Computed values

When TaRuCo2 [P4/mmm] (+2.4% uniaxial strain along [100]) is calculated with PET-OMAD-S (machine-learned potential) (remark: without LO-TO splitting), the highest zone-center phonon is 246 cm⁻¹. We ran MACE-MPA-0 (machine-learned potential) on zinc-blende gallium antimonide [F-43m, #216] (+2.25% [110]/[001] shear strain) (remark: without LO-TO splitting) and found that its highest zone-center phonon is 201 cm⁻¹. When GaSb (F-43m) is measured, the highest zone-centre phonon is 226 cm⁻¹ (by Raman scattering, on a bulk sample). When orthorhombic germanium dioxide [Ibam, #72] is calculated with r²SCAN+D3(BJ) (remark: without LO-TO splitting), the highest zone-center phonon is 1059 cm⁻¹. In experiments on GeO2 (rutile-type, P42/mnm), the highest zone-centre phonon is 873 cm⁻¹ (300 K, micro-Raman spectroscopy). When Mg3Cd3Se5Te [P3m1] (-2.4% uniaxial strain along [0001], other dimensions held) is calculated with DFT (PBEsol) (remark: without LO-TO splitting), the highest zone-center phonon is 308 cm⁻¹. We ran DFT (r2SCAN) on orthorhombic intermetallic Au4CuSn3 [Pmm2, #25] (remark: without LO-TO splitting) and found that its highest zone-center phonon is 176 cm⁻¹. When orthorhombic intermetallic Hg3Ag [Cmmm, #65] is calculated with HISS (remark: without LO-TO splitting), the highest zone-center phonon is 123 cm⁻¹. When monoclinic C2H3BF4LiN [P2_1/c, #14] is calculated with r²SCAN+rVV10 (remark: without LO-TO splitting), the highest zone-center phonon is 3148 cm⁻¹. We ran revPBE+D3 on cubic indium monotelluride [Fm-3m, #225] (remark: without LO-TO splitting) and found that its highest zone-center phonon is 97 cm⁻¹. When tetragonal Cs2SeI4 [I4/mmm, #139] (under biaxial strain of +2.4% in the (001) plane) is calculated with r²SCAN+D3(BJ) (remark: without LO-TO splitting), the highest zone-center phonon is 136 cm⁻¹. When hexagonal potassium sulfide [P6_3/mmc, #194] is calculated with r²SCAN+rVV10 (remark: has imaginary modes; without LO-TO splitting), the highest zone-center phonon is 217 cm⁻¹. When orthorhombic sulfur [Cmme, #67] is calculated with rVV10 (remark: doubtful: it relaxed to a cell whose proportions differ from the given one's by over 8%; without LO-TO splitting), the highest zone-center phonon is 698 cm⁻¹. Measurements on S (Fddd) find a highest zone-centre phonon of 477 cm⁻¹ (the highest of the modes with A_g symmetry, below 20 K, by vibrational spectroscopy). We ran DFT (PBEsol) on rhombohedral intermetallic Sc4RhAu2Ag [R-3m, #166] (remark: without LO-TO splitting) and found that its highest zone-center phonon is 237 cm⁻¹. When L12 Cu3Au [Pm-3m, #221] is calculated with EAM (force field) (remark: without LO-TO splitting), the highest zone-center phonon is 223 cm⁻¹. When tetragonal SnCu2SiS4 [I-42m, #121] (cell parameters taken from Cu2CoSiS4) is calculated with DFT (PBEsol) (remark: without LO-TO splitting), the highest zone-center phonon is 595 cm⁻¹. When tetragonal TiRh2Ge2 (titanium rhodium germanide) [I4/mmm, #139] is calculated with DFT (PBEsol) (remark: without LO-TO splitting), the highest zone-center phonon is 346 cm⁻¹. We ran r²SCAN+rVV10 on orthorhombic Ca3BiAs (calcium bismuth arsenide) [Pmmn, #59] (remark: without LO-TO splitting) and found that its highest zone-center phonon is 256 cm⁻¹. We ran DFT (r2SCAN) on CsLiTeCl6 [P312] (remark: without LO-TO splitting) and found that its highest zone-center phonon is 301 cm⁻¹. We ran r²SCAN+D3(BJ)-ATM on rhombohedral AlBiO3 [R3c, #161] (under biaxial strain of +2.4% in the (11-20) plane) (remark: without LO-TO splitting) and found that its highest zone-center phonon is 730 cm⁻¹. When trigonal MgHg3S4 (magnesium mercury sulfide) [P3m1, #156] is calculated with MACE-MPA-0 (machine-learned potential) (remark: without LO-TO splitting), the highest zone-center phonon is 308 cm⁻¹. We ran SevenNet-l3i5 (machine-learned potential) on orthorhombic RhFeBi2O8 (rhodium iron bismuth oxide) [Cmmm, #65] (remark: without LO-TO splitting) and found that its highest zone-center phonon is 598 cm⁻¹. We ran DFT-LDA on tetragonal MgCd2HgTe4 (magnesium cadmium mercury telluride) [P-42m, #111] (under 1 GPa) (remark: without LO-TO splitting) and found that its highest zone-center phonon is 269 cm⁻¹. When KSnSb [P63mc] is calculated with r²SCAN+rVV10 (remark: without LO-TO splitting), the highest zone-center phonon is 182 cm⁻¹. When orthorhombic Mo2NbGe2Si4 [Fmm2, #42] is calculated with PET-OMAD-S (machine-learned potential) (remark: without LO-TO splitting), the highest zone-center phonon is 359 cm⁻¹. We ran DFT (r2SCAN) on C15 NbCr2 [Fd-3m] (-1.2% uniaxial strain along [110]) (remark: without LO-TO splitting) and found that its highest zone-center phonon is 411 cm⁻¹. When hexagonal WMo3S8 (tungsten molybdenum sulfide) [P-6m2, #187] (+3.38% [1-100]/[0001] shear strain) is calculated with rVV10 (remark: without LO-TO splitting), the highest zone-center phonon is 446 cm⁻¹. When orthorhombic YTeBr [Pmmn, #59] (under biaxial strain of +1% in the (001) plane) is calculated with DFT-LDA (remark: without LO-TO splitting), the highest zone-center phonon is 201 cm⁻¹. We ran MACE-MPA-0 (machine-learned potential) on rhombohedral intermetallic Rh2PtNiAl4 [R-3m, #166] (+3% [1-100]/[0001] shear strain) (remark: without LO-TO splitting) and found that its highest zone-center phonon is 316 cm⁻¹. We ran DFT (PBEsol) on orthorhombic Pd2GeSi [Pmc2_1, #26] (remark: without LO-TO splitting) and found that its highest zone-center phonon is 349 cm⁻¹. When La6InAgZn4 [I4/mmm] is calculated with PET-OMat-S (machine-learned potential) (remark: without LO-TO splitting), the highest zone-center phonon is 128 cm⁻¹. When tetragonal In2CdGeN4 [I-42m, #121] is calculated with DFT (r2SCAN) (remark: without LO-TO splitting), the highest zone-center phonon is 707 cm⁻¹. When rhombohedral La2MgPdO6 (lanthanum magnesium palladium oxide) [R-3, #148] is calculated with DFT (r2SCAN) (remark: without LO-TO splitting), the highest zone-center phonon is 676 cm⁻¹. We ran hybrid DFT (HSE06) on trigonal Zn2Mg2SSe3 [P3m1, #156] (remark: without LO-TO splitting) and found that its highest zone-center phonon is 370 cm⁻¹.